First-principles data

r2SCAN predicts that La2AuZn4Si3 (space group P-4m2) has an average interband dielectric loss factor ε″ over the 800–2500 nm band of 32.
r2SCAN predicts that MnCoB2 (space group P21/m, monoclinic) has a bulk modulus B_0 of 261 GPa.
PET-OMAD-S (machine-learned potential) gives Ti3Cu2 (space group I4/mmm, tetragonal) (under an applied pressure of 2 GPa) (remark: without LO-TO splitting) a top zone-centre optical mode of 290 1/cm.
HSE06+D3(BJ) gives GeSnS2Se2 (space group Cm, monoclinic) a theoretical band-gap energy of 1.12 eV.
r2SCAN with HSE06 band edges gives Mg vacancy in Ba4MgSi2N6 (space group Fddd) a zero-phonon line for electron capture in charge state -1 of 1.36 eV, an E_rel (e⁻ capture at q = -1) of 0.36 eV, an average phonon energy ⟨ħω⟩ for electron trapping at a defect of charge -1 of 57 meV, a lower bound on the Huang–Rhys factor S for electron capture in charge state -1 of 6.3, a classical CC-diagram barrier to nonradiative electron trapping by a defect of charge -1 of 0.69 eV and an emission peak energy for radiative electron capture in charge state -1 of 1.00 eV.
r2SCAN predicts that YPdCd4 (space group F-43m, cubic) (using the YPdAu4 cell parameters) has a density of electronic states g(E) within roughly 0.2 eV on either side of the Fermi level of 0.628 states/eV per atom, an orientationally averaged unscreened plasma frequency of 3.611 eV and a (ρλ)_avg over directions of 15.36 10⁻¹⁶ Ω m².
r2SCAN gives LuFe4Al8 (space group I4/mmm, tetragonal) a d(log moment)/d(log volume) of 1.58 and a bulk modulus of elasticity of 120 GPa.
r2SCAN+U shifted to the HSE06 gap gives Li4MnHfO6 (space group C2, monoclinic) an index of refraction at 589 nm for light polarized perpendicular to the ab-plane of 2.02, a RI at 589 nm (along a) of 2.12 and a real part of the refractive index for E ∥ b at 589 nm of 2.13.
r2SCAN+rVV10 shifted to the HSE06 gap gives In4Br7 (space group R-3m, rhombohedral) a long-wavelength index of refraction of 2.11, an electronic contribution to the dielectric constant of 4.45, a 589 nm refractive index of 2.23, a birefringence Δn at long wavelengths of 0.113, a 589 nm birefringence of 0.161 and an Abbe number V_d of 12.
r2SCAN gives the 237Np Mössbauer parameters of Sc5NpN6 (space group C2/m, monoclinic) a δ(Np) relative to NpAl2 of -18 mm/s.
r2SCAN+rVV10 gives In4HfTe4 (space group R-3) a theoretical energy gap including spin-orbit interaction of 0.24 eV.
r2SCAN predicts that CoRhZnAl (space group F-43m) has a bulk modulus B_0 of 169 GPa.
HSE06 with spin–orbit coupling predicts that electrons in Sc2SnTe4 (space group C2/m) has a thermoelectric power at 900 K and a carrier density of 1e+18 cm⁻³ of -72 μV/K, a thermoelectric power at 900 K and a carrier density of 1e+19 cm⁻³ of -171 μV/K, a thermoelectric power at 900 K and a carrier density of 1e+20 cm⁻³ of -246 μV/K and a thermoelectric power at 900 K and a carrier density of 1e+21 cm⁻³ of -96 μV/K.
r2SCAN gives TlScW2O8 (space group C2/c) a theoretical smallest direct gap including spin–orbit coupling (SOC) of 2.90 eV.
r2SCAN+rVV10 predicts that C8H10KNO6S (space group P-1, triclinic) has an E_f of -0.64 eV/atom.
LDA predicts that Ba3Ca (space group Pm-3m, cubic) (using the Ba3Sr cell parameters) has a theoretical band-gap energy of 0.00 eV.
r2SCAN predicts that Ca8CuIn2 (space group C2/m, monoclinic) has an ε_2 at 0.5 eV excluding the intraband (Drude) term of 50, an ε_2 at 0.75 eV excluding the intraband (Drude) term of 40, an ε_2 at 1 eV excluding the intraband (Drude) term of 31, an ε_2 at 1.25 eV excluding the intraband (Drude) term of 25, an ε_2 at 1.5 eV excluding the intraband (Drude) term of 19 and an ε_2 at 2 eV excluding the intraband (Drude) term of 10.
r2SCAN+rVV10 predicts that GdSeI (space group Pmmn, orthorhombic) has a Néel temperature of 2.9 K, a magnetic ordering temperature in the mean-field approximation of 9.4 K, an asymptotic Curie temperature of -19 K, a spin-wave bandwidth of 0.96 meV and a maximum magnon velocity of 0.64 km/s.
r2SCAN+rVV10 gives CaGa2Te4 (space group Cccm, orthorhombic) an absolute value of eQV_zz/h at the gallium nucleus of 4.67 MHz and a highest zero-field quadrupole resonance frequency of the Ga nuclei of 2.61 MHz.
r2SCAN predicts that NaNd(SO4)2 (space group P-1, triclinic) has an average electron effective mass of 2.40 mₑ.
r2SCAN+rVV10 gives potassium iodide (space group Fm-3m, cubic) (remark: without LO-TO splitting) a top zone-centre optical mode of 110 1/cm. In experiments on KI (Fm-3m), the highest zone-centre phonon is 101 cm⁻¹ (film, far-infrared transmission).
r2SCAN predicts that Ca5Zn2Ga (space group I4/mcm, tetragonal) has a mean Bader effective charge Q_B of Ca of 1.26 e, a mean Bader effective charge Q_B of Zn of -1.64 e and a mean Bader effective charge Q_B of Ga of -2.99 e.
r2SCAN gives MgIr2Sn2 (space group P-3m1) (+0.75% biaxial strain in the (11-20) plane) a lowest zone-center optical phonon frequency (negative if imaginary) of 74.93 1/cm.
BEEF-vdW gives FeCoNi3 (space group R3m, rhombohedral) (under an applied pressure of 16 GPa) a density of electronic states g(E) within roughly 0.2 eV on either side of the Fermi level of 0.978 states/eV per atom, an electron spin polarization in an energy window around E_F of -65.59 % and a largest single-site spin moment (m_max) of 2.419 Bohr magnetons.